compound	symmetry	functional	remark	bulk modulus [GPa]	measured
Y2Ni4RhGa3	P-4m2	r²SCAN	-	131	-
CsKAuSb	P21/m	r²SCAN+rVV10	-	20	-
RhIrSi	F-43m	r²SCAN	-	250	-
Ti4SnGeC2	P-6m2	r²SCAN	-	156	-
triclinic samarium borate	-	r²SCAN	-	86	-
Ti8Ga4N	P4/mmm	r²SCAN	-	142	-
Sc2Ir5SiB2	P4/mbm	r²SCAN	-	265	-
Ti2FeIr2NiAl2	P-4m2	HSE06	-	225	-
TiTaMo4	Cmmm	EAM (force field)	-	221	-
YScN2	C2/m	PET-MAD-S 1.6 (machine-learned potential)	-	161	-
Bi4(O2)F10	P-1	r²SCAN+rVV10	-	53	-
Lu2Te5O13	P-1	r²SCAN+rVV10	-	51	-
MoPd4	I4/m	MACE-MPA-0 (machine-learned potential)	-	193	-
V2NiRh5	I4/mmm	r²SCAN	-	266	-
Na2SrCdSb2	P-4m2	PBEsol	-	23	-
Sm2Co3Ga9	Cmcm	r²SCAN	-	119	-
MnAuTe4	P2/m	r²SCAN+rVV10	-	32	-
Nb5Mo3	P4/mmm	r²SCAN	-	208	-
PaSn4	I4/m	r²SCAN	-	67	-
Ca3TeO6 (calcium orthotellurate)	R3	r²SCAN	-	113	-
PdGa	Pm-3m	PET-OMat-S (machine-learned potential)	-	129	-
Tl2BaSnTe4	I-42m	r²SCAN+rVV10	-	25	-
beta-silver gallium oxide	-	r²SCAN+rVV10	-	93	AgGaO2 (delafossite, R-3m): bulk modulus 172 GPa (powder, high-pressure X-ray diffraction)
BaPdAg2	R-3m	PBEsol	-	51	-
Y2ZrRhPt2Zn3	Amm2	r²SCAN	-	119	-
ScHf4N5	R-3m	r²SCAN	-	267	-
SrMgZnSi2	I-4m2	HSE06	-	61	-
Cu4FeGe2S7	C2	r²SCAN	-	82	-
LiZrNO	P-6m2	PBEsol	-	168	-
MgYNi2Ga2	P-3m1	PET-OMat-S (machine-learned potential)	-	91	-
Ca2Ir2InGe3	Cm	r²SCAN	-	78	-
Zn2SbNi3O8	R-3m	PBEsol	not the ground state	175	-